- tetragonal Pb2Cu(OH)2Br3 (I4_1/acd, No. 142): r2SCAN+rVV10 calculated VBM–CBM gap 2.0 eV
- Ta4RuFe3 (P4/mmm): mBEEF density of states N(E) averaged over approximately E_F ± 0.2 eV 0.601 states/eV per atom, spin polarisation in the vicinity of the Fermi level 48.62 %, highest spin magnetic moment among all atomic sites 1.830 μB
- Al3SiS6 (P-6): r²SCAN E_f -1.0 eV/atom
- rhombohedral CuNiF2 (R-3m, No. 166): r2SCAN+U+rVV10 G 11.3 GPa, Young modulus 30.5 GPa, transverse contraction ratio 0.35, calculated density 4.80 g/cc, bulk modulus (K) 26.1 GPa, universal elastic anisotropy index 16
- rhombohedral SrIn2SnO6 (R3, No. 146): PBEsol B_0 140 GPa
- tetragonal Cu5FCl4 (I4/mmm, No. 139): r²SCAN E_f -0.5 eV/atom
- La2MgN2Cl2 (I4/mmm): r²SCAN volume per atom 19 A^3/atom
- monoclinic CaYAgS3 (C2/m, No. 12): HISS calculated maximum gap around the Fermi energy 1.994 eV, calculated HOMO-LUMO gap 1.994 eV
- tetragonal Ba2HfTiO6 (P4mm, No. 99), Hf on the Ba site (Hf_Ba): r2SCAN with HSE06 band edges (remark: further charges may be stable) E(2+/+) - E_VBM 3.56 eV
- tetragonal CaY4Al5 (P4/mmm, No. 123): r²SCAN resistivity–mean free path product along the worst axis 46.0 ×10⁻¹⁶ Ω m²
- rhombohedral Ti3Ni4 (R-3, No. 148), Na-on-Ni substitution (Na_Ni) (14-fold site), 1/16 substitution: HSE06 density of states N(E) averaged over approximately E_F ± 0.4 eV 0.576 states/eV per atom
- Ni3Pt4Al2 (C2/m): r2SCAN + spin-orbit coupling spin-only saturation magnetization μ₀M_s 0.18 T
- Mn2NbTe3 (P21/m): r2SCAN+rVV10 calculated direct band gap 0.43 eV, calculated band gap with SOC 0.10 eV
- tetragonal HfSiSe (P4/nmm, No. 129): r²SCAN resistivity ρ at 300 K 15 uOhm cm
- GaSb-I, H-vacancy pair (H_i–Va_Sb): r²SCAN (remark: v_Sb–H_i can rearrange into a lower defect; v_Sb(-1) can rearrange into a lower defect; v_Sb can rearrange into a lower defect) binding energy E_b (Va_Sb (q = -1) + H_i (q = +1) -> (Va_Sb–H_i) (q = 0), positive means attraction) 1.72 eV
- YCuGe3 (P2/m): r²SCAN plasma frequency 3.18 eV, rms band velocity at the Fermi level 6.25 ×10⁵ m/s, bulk resistivity × electron mean free path 32.6 ×10⁻¹⁶ Ω m², plasma frequency along the direction where it is lowest 2.07 eV, largest principal plasma frequency 3.71 eV, resistivity–mean free path product along the best axis 26.2 ×10⁻¹⁶ Ω m²
- pyrite-type SnO2 (Pa-3), interstitial H: r2SCAN with HSE06 band edges E(+/0) - E_VBM 2.56 eV, E_CBM - E(+/0) 0.01 eV
- monoclinic Cs2Li2SnBr6 (C2/m, No. 12): r2SCAN+rVV10 calculated direct band gap 3.47 eV, calculated band gap with SOC 3.15 eV
- trigonal Ni5AgIn9 (P31m, No. 157), (0001) biaxial strain, ε = -1%: HSE06 density of states N(E) averaged over approximately E_F ± 0.4 eV 0.223 states/eV per atom, mean biaxial stress (tension positive) -2.155 GPa
- monoclinic Y6PdSe2S3 (C2/m, No. 12): r²SCAN hyperbolic bandwidth 0.00 eV, ⟨ε_2^inter⟩ (800–2500 nm) 29
- AlAs(110) with a Nb5Se4(100) overlayer: r2SCAN+rVV10 (remark: this method failed a lab check: work of separation) W_sep 0.387 J m-2
- monoclinic Na3MgIr2O6 (C2/m, No. 12): r2SCAN shifted to the HSE06 gap lowest photon energy with direct absorption coefficient α_dir ≥ 10 μm⁻¹ 1.63 eV, 589 nm absorption coefficient due to k-conserving transitions 24 per μm, theoretical maximum power conversion efficiency of a 0.5 μm thick solar cell from direct absorption 28.3 %
- Cs2CoCrS4 (Fddd): r2SCAN+rVV10 principal component of the electric field gradient at the cesium site -2.22 ×10²¹ V/m², η_Q(Cs) 0.75, abs(C_Q) for Cs 0.184 MHz, max. NQR freq. (Cs) 0.037 MHz, principal component of the electric field gradient at the cobalt site 7.08 ×10²¹ V/m², η_Q(Co) 0.79
- C3H4CuN3S (P21/c): r2SCAN+rVV10 effective mass of electrons 2.40 m₀
- monoclinic Sr5MnS6 (C2/m, No. 12): r2SCAN+rVV10 antiferromagnetic ordering temperature 2.1 K, MFA critical temperature T_c 3.0 K, Weiss temperature θ_W -3.5 K, magnon band width 0.33 meV
- rhombohedral CrCl3, 2D sheet, N = 2 layers: LDA highest spin magnetic moment among all atomic sites 2.693 μB, MCA energy (positive for easy-axis anisotropy) 0.008 meV/atom, MCA energy per film area (positive: easy axis, negative: easy plane) 0.065 mJ/m², μ_orb of the most magnetic element -0.028 μB
- monoclinic Cs3Dy2ScTe6 (C2/m, No. 12): r2SCAN+rVV10 m_e*[100] 0.46 m₀, electron effective mass along b 0.47 m₀, m_e* (⊥ ab) 0.70 m₀
- MnC12N4H8Se2Cl2 (P-1): r2SCAN+rVV10 volume per atom 12 A^3/atom; vs expt.: volume = 12.43 Å³/atom (100 K, diffraction)
- orthorhombic Ni2BiSbO8 (Imm2, No. 44): rMS-RPBEl (remark: doubtful: it includes the strain energy of another functional's geometry) E_f -0.8 eV/atom
- orthorhombic CsUNpO6 (Imma, No. 74): r²SCAN ΔE_hull 22 meV/atom, atomisation energy per atom 6.19 eV/atom, calculated density 6.72 g/cc, formation enthalpy with spin-orbit coupling -3.163 eV/atom
- monoclinic Nb2Te2Se (C2/m, No. 12): GAM (remark: doubtful: it includes the strain energy of another functional's geometry) E_f -0.2 eV/atom
- tetragonal MgSb2 (I4_122, No. 98): r²SCAN net magnetization 0.0 μB per atom